monoclinic V$_{3}$O$_{3}$(PO$_{4}$)$_{2}$ in P2$_{1}$/c by HSE06 → calculated least direct gap 2.38 eV
triclinic C$_{7}$H$_{10}$CoN$_{2}$O$_{11}$ in P$\bar{1}$ by HSE06 → calculated least direct gap 2.48 eV
full-Heusler Fe$_{2}$TiSi by HSE06 → calculated least direct gap 2.10 eV, calculated band gap with spin-orbit coupling 1.91 eV; vs experiment: Fe2TiSi (full Heusler L2_1, Fm-3m): band gap 0.4 eV (film, 300 K, optical absorption)
tetragonal manganese tetrafluoride (MnF$_{4}$) in I4$_{1}$md by HSE06 → calculated least direct gap 3.97 eV
monoclinic CaCoTeO$_{5}$ in C2/c by HSE06 → calculated least direct gap 2.76 eV, calculated band gap with spin-orbit coupling 2.74 eV
BiMnRuO6 in P42nm by HSE06 → calculated least direct gap 0.79 eV
PbPaF7 in P21/m by HSE06 → calculated least direct gap 5.28 eV, calculated band gap with spin-orbit coupling 5.06 eV, calculated least direct gap with spin-orbit coupling 5.06 eV
triclinic Dy$_{2}$Te$_{4}$SO$_{14}$ in P$\bar{1}$ by HSE06 (remark: 4f levels left out) → calculated least direct gap 4.93 eV, calculated band gap with spin-orbit coupling 4.87 eV, calculated least direct gap with spin-orbit coupling 4.89 eV
orthorhombic Rb$_{2}$EuBr$_{5}$ in Pnma by r2SCAN+rVV10 → calculated least direct gap 0.15 eV
orthorhombic LiMnHfSe$_{4}$ in Imma by HSE06 → calculated least direct gap 0.77 eV
Na4NiRuO6 in C2 by HSE06 → calculated least direct gap 2.04 eV
Ag2HgSiS4 in I-42m by HSE06 → calculated least direct gap 1.70 eV, calculated band gap with spin-orbit coupling 1.53 eV, calculated least direct gap with spin-orbit coupling 1.68 eV
orthorhombic RbLiNpTe$_{3}$ in Cmcm by r2SCAN+rVV10 → calculated least direct gap 0.99 eV, calculated band gap with spin-orbit coupling 0.78 eV
monoclinic InGeF$_{5}$ in C2/m by HSE06 → calculated least direct gap 5.11 eV, calculated band gap with spin-orbit coupling 4.01 eV
triclinic C$_{17}$H$_{12}$N$_{2}$O$_{4}$ in P$\bar{1}$ by r2SCAN+rVV10 → calculated least direct gap 2.08 eV
orthorhombic PbBi$_{2}$Te$_{2}$Se$_{2}$ in Pnma by HSE06+D3 → calculated least direct gap 0.95 eV, density 8.53 g/cm³, energy above competing phases 63 meV/atom
TlSr2IO6 in R3 by HSE06 → calculated least direct gap 3.84 eV, calculated band gap with spin-orbit coupling 3.61 eV, calculated least direct gap with spin-orbit coupling 3.78 eV
triclinic C$_{20}$H$_{32}$CoN$_{6}$O$_{12}$ in P$\bar{1}$ by HSE06 → calculated least direct gap 2.84 eV
rhombohedral CuZr$_{2}$N$_{3}$ in R$\bar{3}$m by r²SCAN → calculated least direct gap 1.70 eV
tetragonal erbium phosphate (ErPO$_{4}$) in I4$_{1}$/amd by HSE06 (remark: 4f levels left out) → calculated least direct gap 8.09 eV, calculated band gap with spin-orbit coupling 8.08 eV
tetragonal Ca$_{2}$TiO$_{4}$ in P4$_{1}$22 by HSE06 → calculated least direct gap 4.93 eV
hexagonal Ga$_{4}$GeC$_{4}$ in P6$_{3}$mc by HSE06 → calculated least direct gap 2.35 eV, calculated band gap with spin-orbit coupling 1.50 eV
K2CrH2F8 in P21/c by HSE06 → calculated least direct gap 3.49 eV
monoclinic Ni(NH$_{3}$)$_{2}$C$_{2}$O$_{4}$ in C2/c by HSE06 → calculated least direct gap 4.45 eV
C5H11N3S in P21/c by HSE06 → calculated least direct gap 4.00 eV, calculated band gap with spin-orbit coupling 4.00 eV
BaZnCl4 in Pnna by r2SCANh → calculated least direct gap 6.17 eV, calculated band gap with spin-orbit coupling 6.15 eV, density 3.31 g/cm³, energy above competing phases -11 meV/atom
Rb4Ni3F10 in I4/mmm by r2SCAN+U → calculated least direct gap 5.05 eV
trigonal La$_{3}$Ga$_{3}$Al$_{2}$SnO$_{14}$ in P321 by HSE06 → calculated least direct gap 5.65 eV, calculated band gap with spin-orbit coupling 5.51 eV, calculated least direct gap with spin-orbit coupling 5.65 eV
trigonal K$_{3}$Y(AsO$_{4}$)$_{2}$ in P$\bar{3}$m1 by HSE06 → calculated least direct gap 5.97 eV, calculated band gap with spin-orbit coupling 5.87 eV
orthorhombic K$_{2}$Cu(SO$_{4}$)Cl$_{2}$ in Pnma by HSE06 → calculated least direct gap 3.67 eV
BaAgAsS4 in I-4 by HSE06 → calculated least direct gap 2.63 eV, calculated band gap with spin-orbit coupling 2.59 eV
trigonal MnPtRhO$_{6}$ in P$\bar{3}$1c by HSE06 → calculated least direct gap 0.47 eV